MGGAC predicts that Cr10SnGe in Cmmm (1 + 1 superlattice) has a calculated band gap of 0.0 eV. PET-MAD-S 1.6 (machine-learned potential) predicts that trigonal Hg<sub>2</sub>MgSeTe<sub>2</sub> in P3m1, no. 156 (on the lattice of Hg2CdSeTe2) has a bulk modulus K of 37 GPa. r²SCAN+rVV10 gives Y2Bi4S9 in P-3c1 a centroid of the Y-projected phonon DOS of 138 cm⁻¹, a centroid of the Bi-projected phonon DOS of 76 cm⁻¹ and a centroid of the S-projected phonon DOS of 202 cm⁻¹. r²SCAN+rVV10 gives Nb2TeSe3 in P3m1 a density of states at the Fermi energy of 0.37 per eV per atom. r²SCAN+rVV10 shifted to the HSE06 gap gives AgHg3Cl8 in P-1 a n(0) of 2.10, an electronic contribution to the dielectric constant of 4.39, a refractive index n (λ = 589 nm) of 2.17, a double refraction at long wavelengths of 0.381, an optical birefringence at 589 nm of 0.366 and a photon energy at which the direct absorption coefficient reaches 1 μm⁻¹ of 1.69 eV. r²SCAN predicts that Th2PbC in R-3m has a shear elastic modulus of 38 GPa and an elastic modulus of 99 GPa. r²SCAN+rVV10 and r²SCAN predicts that orthorhombic SiP in Cmc2<sub>1</sub>, no. 36 has a Fröhlich polaron constant α of conduction electrons of 0.126, a polaron binding energy E<sub>pol</sub> (electron) of 6.6 meV, a m*<sub>pol</sub> (electron) of 0.59 m_e, a Frohlich coupling strength for holes of 0.166, a h⁺ polaron binding energy of 8.8 meV and a hole-polaron mass m<sub>pol</sub> of 0.96 m_e. r²SCAN gives tetragonal Y<sub>5</sub>Ir<sub>2</sub>Sb in I4/mcm, no. 140 an average interband dielectric loss factor ε″ over the 800–2500 nm band of 32. r²SCAN+rVV10 gives monoclinic KNbS<sub>3</sub> in P2<sub>1</sub>/m, no. 11 a hole mass along the b-axis of 0.41 m_e, a m<sub>h</sub>* (6° from a) of 1.1 m_e and a hole effective mass at 6° from the normal to the ab plane of 3.0 m_e. SCAN predicts that BaMn2As2 in I4/mmm has a formation enthalpy of -0.9 eV per atom. r²SCAN gives monoclinic Ho<sub>2</sub>Pt<sub>9</sub>Ge<sub>3</sub> in C2/c, no. 15 a volume per atom of 17 Å³/atom. r²SCAN predicts that orthorhombic Ba<sub>3</sub>Al<sub>2</sub>Si<sub>3</sub> in Cmcm, no. 63 has an absorption cross section per unit volume of a small sphere in water from 400 to 700 nm of 11 μm²/μm³ and an absorption cross section per unit volume of a small sphere in water from 700 to 1350 nm of 3.6 μm²/μm³. HSE gives a tetragonal V<sub>2</sub>MoAu(110) slab in P4/mmm, no. 123 (6.6 Å film) (remark: doubtful: it includes the strain energy of another functional's geometry) a specific surface energy of 2.2 J m⁻². r²SCAN+rVV10 predicts that monoclinic C<sub>2</sub>H<sub>10</sub>Ce<sub>2</sub>F<sub>10</sub>N<sub>2</sub> in C2/c, no. 15 has an electron effective mass along b of 39 m_e. r²SCAN gives tetragonal Sc<sub>2</sub>CoPtC in P4/mmm, no. 123 an absorption cross section per unit volume of a small sphere in water from 400 to 700 nm of 19 μm²/μm³ and an absorption cross section per unit volume of a small sphere in water from 700 to 1350 nm of 5.5 μm²/μm³. HSE06 + SOC gives holes in La2ZrS5 in Pnma a maximum PF/τ at 300 K with a Seebeck coefficient of at least 100 μV/K in magnitude of 3.1 ×10¹⁰ W/(m K² s) and a maximum PF/τ at 600 K with a Seebeck coefficient of at least 100 μV/K in magnitude of 12 ×10¹⁰ W/(m K² s). r²SCAN gives Zr3Rh2PdZn2Al in Amm2 an abs(C<sub>Q</sub>) for Al of 2.56 MHz and a frequency of the uppermost Al NQR line of 0.737 MHz. r²SCAN with HSE06's shift gives non-crystalline Si<sub>33</sub>S<sub>67</sub> (remark: a learned potential made the glass; this method failed a lab check: Tauc gap, between like materials) a calculated optical band gap E<sub>g</sub> from the Tauc plot of 3.619 eV. GGA-PBEsol gives O-site P (P<sub>O</sub>) (site 1 of 4) in orthorhombic CsB<sub>2</sub>TaO<sub>6</sub> in Pmn2<sub>1</sub>, no. 31 (1 in 24) a net spin magnetization integrated over the cell of 1 μB and a maximum atom-resolved spin moment of 0.476 μB. r²SCAN+rVV10 predicts that AgSn2TeS3 in R-3m has a volume per atom of 26 Å³/atom. r²SCAN+rVV10 with HSE06 band edges predicts that F on S's site in W2MoSe2S4 in P-6m2 (site 2h at 1/3 2/3 0.41) has a number of singly occupied orbitals in the +1 charge state of 0.00, a number of singly occupied orbitals in the 0 charge state of 1 and a number of singly occupied orbitals in the -1 charge state of 0.00. r²SCAN gives Al and Ni on each other's sites in B2 NiAl in Pm-3m (charge: 0) an E<sub>f</sub> (close antisite pair) of 2.38 eV. r²SCAN+rVV10 predicts that orthorhombic Cs<sub>2</sub>CoS<sub>2</sub> in Ibam, no. 72 has a mean on-site interatomic force constant (IFC) for Cs of 34 N/m, a mean on-site interatomic force constant (IFC) for Co of 118 N/m and a mean on-site interatomic force constant (IFC) for S of 88 N/m. r²SCAN predicts that rhombohedral Ag<sub>3</sub>AuSe<sub>2</sub> in R32, no. 155 has a ΔE<sub>hull</sub> of 34 meV atom⁻¹, an E<sub>coh</sub> of 2.96 eV per atom, a ρ<sub>calc</sub> of 8.42 g cm⁻³ and a formation energy E<sub>f</sub> calculated with spin–orbit coupling (SOC) of -0.107 eV per atom. In the lab, Ag3AuSe2 (I4132) shows a formation enthalpy of -77 kJ/mol (at 298 K, by galvanic cell measurements). In the lab, Ag3AuSe2 (fischesserite, I4132) shows a density of 9.05 g/cm³ (calculated from X-ray cell). r²SCAN+rVV10 gives Se-site Sn (Sn<sub>Se</sub>) (site 1 of 2) in ε-InSe (1 in 16) (remark: doubtful: the moment doesn't fit the electron count, so bands are partly filled on this k-mesh) a net spin magnetization integrated over the cell of 1.778 μB and a maximum atom-resolved spin moment of 0.435 μB. r²SCAN+rVV10 predicts that Rb3InOS2 in C2/m has an EFG V<sub>zz</sub> (In) of 10.0 ×10²¹ V/m², an asymmetry parameter of the electric field gradient at In of 0.56, an abs(C<sub>Q</sub>) for In of 187 MHz, a frequency of the uppermost In NQR line of 30.4 MHz, an EFG V<sub>zz</sub> (O) of -5.30 ×10²¹ V/m² and an asymmetry parameter of the electric field gradient at O of 1. HSE gives rhombohedral Li<sub>4</sub>TmY<sub>3</sub>Te<sub>8</sub> in R-3m, no. 166 (remark: 4f levels left out) a calculated electronic band gap E<sub>g</sub> with SOC included of 1.30 eV. CHGNet 0.3.0 (machine-learned potential) gives AlB2-type TiB<sub>2</sub> in P6/mmm, no. 191 a lowest Γ-point phonon frequency excluding acoustic modes (imaginary reported as negative) of 215.9 cm⁻¹. HSE gives monoclinic U<sub>2</sub>N<sub>3</sub>H in C2/m, no. 12 a calculated band gap of 0.9 eV. r²SCAN+rVV10 gives triclinic C<sub>18</sub>H<sub>22</sub>N<sub>4</sub>O<sub>6</sub> in P-1, no. 2 an elastic modulus c<sub>44</sub> of 14.6 GPa, an elastic modulus c<sub>55</sub> of 9.2 GPa, an elastic modulus c<sub>66</sub> of 3.6 GPa, an elastic modulus c<sub>14</sub> of 3.1 GPa, an elastic modulus c<sub>15</sub> of -1.5 GPa and an elastic modulus c<sub>16</sub> of -0.5 GPa. r²SCAN+rVV10 shifted to the HSE06 gap gives monoclinic ZnGa<sub>2</sub>Cl<sub>6</sub> in C2/c, no. 15 a photon energy at which the direct absorption coefficient reaches 1 μm⁻¹ of 4.63 eV, a calculated onset–gap separation (E<sub>onset</sub> − E<sub>gap</sub>) of 0.00 eV, a photon energy at which the direct absorption coefficient reaches 10 μm⁻¹ of 4.88 eV, an α<sub>dir</sub>(589 nm) of 0.00 per μm and an ideal solar cell efficiency for a 0.5 μm thick absorber with direct absorption only of 0.0 %. r²SCAN gives cubic Fe<sub>2</sub>MnGe in Fm-3m, no. 225 a per-atom electron population of the occupied Fe(3d) states of 6.9, a Fe 3d-band center vs. E<sub>F</sub> (occupied states) of -2.57 eV, a per-atom electron population of the occupied Mn(3d) states of 5.8, a Mn 3d-band center vs. E<sub>F</sub> (occupied states) of -2.62 eV, a per-atom electron population of the occupied Ge(4s) states of 1.4 and a Ge 4s-band center vs. E<sub>F</sub> (occupied states) of -10.18 eV.